{"formula": "Sc3Ag2Al", "sg": "Cmmm", "xc": "DFT (r2SCAN)", "elastic stiffness constant C11 [GPa]": 156, "elastic stiffness constant C12 [GPa]": 33.2, "elastic stiffness constant C13 [GPa]": 74.3, "elastic stiffness constant C22 [GPa]": 157, "elastic stiffness constant C23 [GPa]": 70.1, "elastic stiffness constant C33 [GPa]": 111}
{"formula": "BiCuO2", "sg": "C2/m", "xc": "r2SCAN + spin-orbit coupling", "remark": "The undoped crystal's own electrons and holes change the coefficient by 10 μV/K or more up to 10¹⁹ per cm³ at 900 K, and the second set's often at heavier doping and lower temperature too. Those values, of which some even have their sign reversed, hang on the gap, and on giving electrons and holes the same relaxation time. r2SCAN usually makes a gap too narrow. HSE06 gives these bands a gap of 1.86 eV", "Seebeck coefficient S (undoped, DOS scattering, 600 K) [uV/K]": -778, "Seebeck coefficient S (undoped, DOS scattering, 900 K) [uV/K]": -508}
{"formula": "BaCuZn2F8", "sg": "P-1", "xc": "DFT (r2SCAN)", "shear modulus G [GPa]": 19.5, "Young's modulus of elasticity [GPa]": 50.8, "lateral contraction ratio ν": 0.30, "ρ [g/cm^3]": 4.60, "K [GPa]": 38.2, "universal elastic anisotropy index": 1.4}
{"formula": "Sc5Pd4In", "sg": "P4/mmm", "xc": "DFT (r2SCAN)", "average volume of scandium atoms by Bader partitioning [Å3]": 11.3, "average volume of palladium atoms by Bader partitioning [Å3]": 25.3, "average volume of indium atoms by Bader partitioning [Å3]": 30.0}
{"formula": "SnSi4C5", "sg": "I-4", "xc": "HSE06+BSE", "n(589 nm) with excitonic effects": 2.815}
{"formula": "La3Mo4O16F", "sg": "P-1", "xc": "DFT (r2SCAN)", "ion-clamped dielectric constant": 3.65, "ionic dielectric constant ε_ion": 9.17, "n": 1.91, "optical birefringence": 0.089, "reflectance R (hν < E_g)": 0.098, "electronic polarizability α_e [Å³ per formula unit]": 41.6}
{"formula": "Ca2Au6Sn", "sg": "P-3m1", "xc": "DFT (r2SCAN)", "total DOS at the Fermi energy calculated with SOC [per eV per atom]": 0.32}
{"formula": "Cmmm Nb5B6(010) on Fm-3m YP(100)", "xc": "r2SCAN+rVV10", "work of separation (WoS) [J/m²]": 2.49, "minimum distance across the interface d_min [angstrom]": 2.57, "contact potential V_c [eV]": 0.18}
{"formula": "Ca3AgSn", "sg": "Cmcm", "xc": "DFT (r2SCAN)", "total DOS at the Fermi energy calculated with SOC [per eV per atom]": 0.39}
{"formula": "Zr2SSeTe2", "sg": "P3m1", "xc": "rVV10", "volume per atom [Å³ per atom]": 28.1}
{"formula": "P4/nmm CaHI(001) on Fm-3m KCl(100)", "xc": "r2SCAN+rVV10 with HSE06 band edges", "hole barrier from CaHI into KCl [eV]": 0.70, "electron barrier from KCl into CaHI [eV]": -1.98}
{"formula": "YSc2HfP4", "sg": "P2/m", "xc": "DFT (r2SCAN)", "worst-axis resistivity scaling figure of merit ρ_0 × λ [×10⁻¹⁶ Ω m²]": 22.6}
{"formula": "LiBe2AlGe4S8Cl8", "sg": "P1", "xc": "DFT (r2SCAN)", "ρ [g/cm^3]": 2.31, "decomposition energy ΔE_d (compound minus competing phases) [meV per atom]": 34, "E_coh [eV/atom]": 3.65}
{"formula": "ScTiTaO6", "sg": "P42nm", "xc": "DFT (r2SCAN)", "E_above_hull [meV per atom]": 28, "E_coh [eV/atom]": 7.15, "ρ [g/cm^3]": 6.02, "formation energy E_f calculated with spin–orbit coupling (SOC) [eV/atom]": -3.400}
{"formula": "GaAl2P2As", "sg": "I-4m2", "xc": "PBEsol on HSE06 bands + spin-orbit coupling", "isotropically averaged electron mobility μ_e at 300 K [cm²/(V s)]": 391.1, "μ_n (⊥ c, T = 300 K) [cm²/(V s)]": 393.5, "c-axis electron mobility at 300 K [cm²/(V s)]": 386.5, "average in-plane electron mobility at 300 K (strain plane) [cm²/(V s)]": 393.5, "300 K electron mobility, perpendicular to the plane of strain [cm²/(V s)]": 386.5, "μ_h (300 K, directional average) [cm²/(V s)]": 181.6}
{"formula": "amorphous (La2O3)0.45(Bi2O3)0.351(HfO2)0.198", "xc": "r2SCAN+rVV10", "remark": "a learned potential made the glass", "mean Born effective charge (BEC) on bismuth atoms [e]": 3.66, "mean Born effective charge (BEC) on hafnium atoms [e]": 4.82, "mean Born effective charge (BEC) on lanthanum atoms [e]": 4.20, "mean Born effective charge (BEC) on oxygen atoms [e]": -2.61}
{"formula": "Cs2TlCrBr6", "sg": "Fm-3m", "xc": "r2SCAN+U+rVV10", "V_zz(Cs) [×10²¹ V/m²]": 0.00, "V_zz(Tl) [×10²¹ V/m²]": -0.177, "η_Q(Tl)": 0.00, "V_zz(Cr) [×10²¹ V/m²]": 0.018, "η_Q(Cr)": 0.00, "size of the Cr NMR quadrupolar coupling C_Q [MHz]": 0.067}
{"formula": "Ca2V2O7", "sg": "C2/m", "xc": "DFT (r2SCAN)", "computed electronic band gap [eV]": 3.61, "lab value": "Ca2V2O7 (P-1): band gap 2.67 eV (powder, UV-visible absorption edge)"}
{"formula": "LaMnSi2", "sg": "Cmcm", "xc": "DFT (r2SCAN)", "ε′(633 nm)": 3.0, "imaginary part of the dielectric constant at a wavelength of 633 nm": 21}
{"formula": "PdAu3Al", "sg": "C2/m", "xc": "DFT (r2SCAN)", "total DOS at the Fermi energy calculated with SOC [per eV per atom]": 0.28}
{"formula": "Ca2GeAs2", "sg": "P2_1/c", "xc": "DFT (r2SCAN)", "elastic stiffness constant C44 [GPa]": 29.3, "elastic stiffness constant C55 [GPa]": 26.6, "elastic stiffness constant C66 [GPa]": 29.2, "elastic stiffness constant C15 [GPa]": 4.7, "elastic stiffness constant C25 [GPa]": -11.1, "elastic stiffness constant C35 [GPa]": 8.8}
{"formula": "Mg2PtGa3", "sg": "Cmcm", "xc": "DFT (r2SCAN)", "ρ [g/cm^3]": 7.45, "decomposition energy ΔE_d (compound minus competing phases) [meV per atom]": 87, "E_coh [eV/atom]": 3.34, "DOS(E_F) [per eV per atom]": 0.25}
{"formula": "NaTa2CN2", "sg": "P-3m1", "xc": "DFT (r2SCAN)", "formation energy per atom [eV/atom]": -0.94}
{"formula": "Cs2KCdF5", "sg": "Immm", "xc": "hybrid DFT (HSE06)", "computed electronic band gap [eV]": 6.09}